First-principles data

cubic Fe2Al3Si (space group Fd-3m, cubic), cobalt incorporated on the silicon sublattice (Co_{Si}), 1 of 4 replaced
functional: DFT (PBEsol)
density of states N(E) averaged over approximately EF ± 0.4 eV: 0.741 states/eV per atom
spin polarization near the Fermi level: -12.79 %
total magnetization of the cell: 2.087 μB
maximum atom-resolved spin moment: 0.880 μB

orthorhombic Ti4Ni2P3 (space group Amm2, orthorhombic), zirconium incorporated on the titanium sublattice (Zr_{Ti}) (site 1 of 3), 1 of 16 replaced
functional: DFT (PBEsol)
density of states N(E) averaged over approximately EF ± 0.4 eV: 0.566 states/eV per atom

triclinic TaMoS4 (space group P1, triclinic)
functional: r2SCAN meta-GGA
density of states N(E) averaged over approximately EF ± 0.4 eV: 0.432 states/eV per atom

monoclinic NiRhCo8Pt (space group Cm, monoclinic)
functional: DFT (PBEsol)
density of states N(E) averaged over approximately EF ± 0.4 eV: 1.189 states/eV per atom
spin polarization near the Fermi level: -48.41 %
maximum atom-resolved spin moment: 1.769 μB
mixing energy relative to Rh2Co8Pt and Ni2Co8Pt in the C2/m structure: -1.374 meV atom⁻¹

monoclinic NbSnTe3Se (space group Pm, monoclinic)
functional: DFT-LDA
density of states N(E) averaged over approximately EF ± 0.4 eV: 0.463 states/eV per atom

hexagonal Mo3GaC2 (space group P6_3/mmc, hexagonal), fixed V3GaC2 cell
functional: DFT (PBEsol)
density of states N(E) averaged over approximately EF ± 0.4 eV: 0.633 states/eV per atom

trigonal Ba6GaSb2 (space group P31m, trigonal), neutral oxygen interstitial (O_{i}), 27 atoms/cell
functional: DFT (PBEsol)
density of states N(E) averaged over approximately EF ± 0.4 eV: 0.733 states/eV per atom

tetragonal Ti4RuNi3 (space group P4/mmm, tetragonal)
functional: GAM
density of states N(E) averaged over approximately EF ± 0.4 eV: 1.285 states/eV per atom

tetragonal Ba2SrInO (space group P4/mmm, tetragonal), yttrium incorporated on the barium sublattice (Y_{Ba}), 1 of 12 replaced
functional: HSE06 hybrid DFT
density of states N(E) averaged over approximately EF ± 0.4 eV: 0.475 states/eV per atom

trigonal Hf10Ga6N (space group P-31m, trigonal), [11-20]–[1-100] shear strain: +0.75%
functional: DFT (PBEsol)
density of states N(E) averaged over approximately EF ± 0.4 eV: 0.677 states/eV per atom
strain energy per atom: 0.211 meV atom⁻¹
σ_shear: 0.534 GPa

monoclinic SrMnNiGe2 (space group C2, monoclinic)
functional: DFT (PBEsol)
density of states N(E) averaged over approximately EF ± 0.4 eV: 0.659 states/eV per atom
spin polarization near the Fermi level: -11.40 %
maximum atom-resolved spin moment: 2.224 μB
ΔE vs. I-4m2 order: 12.10 meV atom⁻¹

trigonal ordered PdSe1.75S0.25 (space group P3m1, trigonal)
functional: r²SCAN+rVV10
density of states N(E) averaged over approximately EF ± 0.4 eV: 0.365 states/eV per atom

tetragonal Ru2Rh3CoAl6 (space group I4/mmm, tetragonal), neutral cobalt-on-rhodium antisite (Co_{Rh}) (site 1 of 2), 24 atoms/cell
functional: HSEsol
remark: doubtful
density of states N(E) averaged over approximately EF ± 0.4 eV: 0.197 states/eV per atom

tetragonal Nb2Ge (space group I4/mcm, tetragonal)
functional: r²SCAN+SOC
density of states N(E) averaged over approximately EF ± 0.4 eV: 0.666 states/eV per atom

rock-salt AlP (space group Fm-3m)
functional: TM
remark: doubtful
density of states N(E) averaged over approximately EF ± 0.4 eV: 0.274 states/eV per atom

monoclinic Ti3Pt4Si4 (space group C2/m, monoclinic), neutral vacancy on the platinum sublattice (V_{Pt}), 33 atoms/cell
functional: HSE06 hybrid DFT
density of states N(E) averaged over approximately EF ± 0.4 eV: 0.319 states/eV per atom

tetragonal ordered InSe0.5S0.5 (space group P4/mmm, tetragonal), periodic 3/3 multilayer
functional: DFT (PBEsol)
density of states N(E) averaged over approximately EF ± 0.4 eV: 0.456 states/eV per atom

rhombohedral SrHfZr2N4 (space group R3m, rhombohedral), titanium incorporated on the zirconium sublattice (Ti_{Zr}) (site 2 of 2), 1 of 8 replaced
functional: r²SCAN+SOC
density of states N(E) averaged over approximately EF ± 0.4 eV: 0.247 states/eV per atom

tetragonal TaNi2Al3 (space group P4/mmm, tetragonal), neutral vacancy on the nickel sublattice (V_{Ni}), 24 atoms/cell
functional: HSE06 hybrid DFT
density of states N(E) averaged over approximately EF ± 0.4 eV: 0.256 states/eV per atom

Ti2GaC MAX phase (space group P63/mmc), Fe substituting for Ga, 1 in 8
functional: r2SCAN meta-GGA
density of states N(E) averaged over approximately EF ± 0.4 eV: 0.445 states/eV per atom
spin polarization near the Fermi level: -0.07 %
maximum atom-resolved spin moment: 2.849 μB

trigonal ordered Ge1.5Si3.5C (space group P3m1, trigonal), neutral oxygen interstitial (O_{i}), 36 atoms/cell
functional: DFT (PBEsol)
remark: doubtful: the cells may differ in a second way, such as a distortion that only some of them made, so their differences needn't come from the stated change
density of states N(E) averaged over approximately EF ± 0.4 eV: 0.128 states/eV per atom

Ba2Au3Sn4Ge (space group P-4m2), neutral Ge-on-Sn antisite (site 1 of 3), 30-atom cell
functional: HSE06 hybrid DFT
density of states N(E) averaged over approximately EF ± 0.4 eV: 0.328 states/eV per atom

beta-brass (CuZn) (space group Pm-3m)
functional: DFT (PBEsol)
density of states N(E) averaged over approximately EF ± 0.4 eV: 0.245 states/eV per atom
Hill shear modulus: 38.27 GPa
VRH Young's modulus: 105.3 GPa
elastic constant C11: 148.7 GPa
elastic constant C12: 136.7 GPa
elastic constant C44: 100.6 GPa
measured: shear modulus = 36.9 GPa (298 K, Hill average of single-crystal elastic constants, ultrasonic), C11 = 140 GPa (0 K, ultrasonic pulse-echo down to 4.2 K), C12 = 109.7 GPa (experiment), C44 = 82.4 GPa (298 K, adiabatic); CuZn (bcc): Young's modulus = 98.067 GPa (polycrystal)

CoAg7 (space group Fmmm)
functional: DFT-LDA
density of states N(E) averaged over approximately EF ± 0.4 eV: 0.695 states/eV per atom
maximum atom-resolved spin moment: 1.654 μB

tetragonal IrNi2 (space group I4/mmm, tetragonal), platinum incorporated on the iridium sublattice (Pt_{Ir}), 20% Pt doping
functional: OFR2
density of states N(E) averaged over approximately EF ± 0.4 eV: 1.625 states/eV per atom
spin polarization near the Fermi level: -10.73 %

trigonal Ca2IrZn6 (space group P-3m1, trigonal)
functional: HSE06 hybrid DFT
density of states N(E) averaged over approximately EF ± 0.4 eV: 0.306 states/eV per atom

tetragonal MgTaPd6 (space group P4/mmm, tetragonal)
functional: DFT (PBEsol)
density of states N(E) averaged over approximately EF ± 0.4 eV: 0.540 states/eV per atom

tetragonal CaLaPd5As2 (space group P4/mmm, tetragonal), neutral interstitial palladium (Pd_{i}), 36 atoms/cell
functional: rev-vdW-DF2
density of states N(E) averaged over approximately EF ± 0.4 eV: 0.383 states/eV per atom

Rh2Si (space group Pnma)
functional: DFT (PBEsol)
density of states N(E) averaged over approximately EF ± 0.4 eV: 0.648 states/eV per atom

tetragonal YMn2B2 (space group I4/mmm, tetragonal), gallium incorporated on the boron sublattice (Ga_{B}), 1 of 10 replaced
functional: HSE06 hybrid DFT
remark: doubtful: the cell isn't fully relaxed
density of states N(E) averaged over approximately EF ± 0.4 eV: 0.319 states/eV per atom
spin polarization near the Fermi level: 36.08 %
total magnetization of the cell: 34.14 μB
maximum atom-resolved spin moment: 3.627 μB

monoclinic Hf5C3Sn2 (space group C2/m, monoclinic), phosphorus incorporated on the carbon sublattice (P_{C}) (site 2 of 2), 1 of 9 replaced
functional: r²SCAN+D3(BJ)+SOC
density of states N(E) averaged over approximately EF ± 0.4 eV: 0.302 states/eV per atom

rhombohedral Ta7Pt6 (space group R-3m, rhombohedral)
functional: DFT (PBEsol)
density of states N(E) averaged over approximately EF ± 0.4 eV: 0.705 states/eV per atom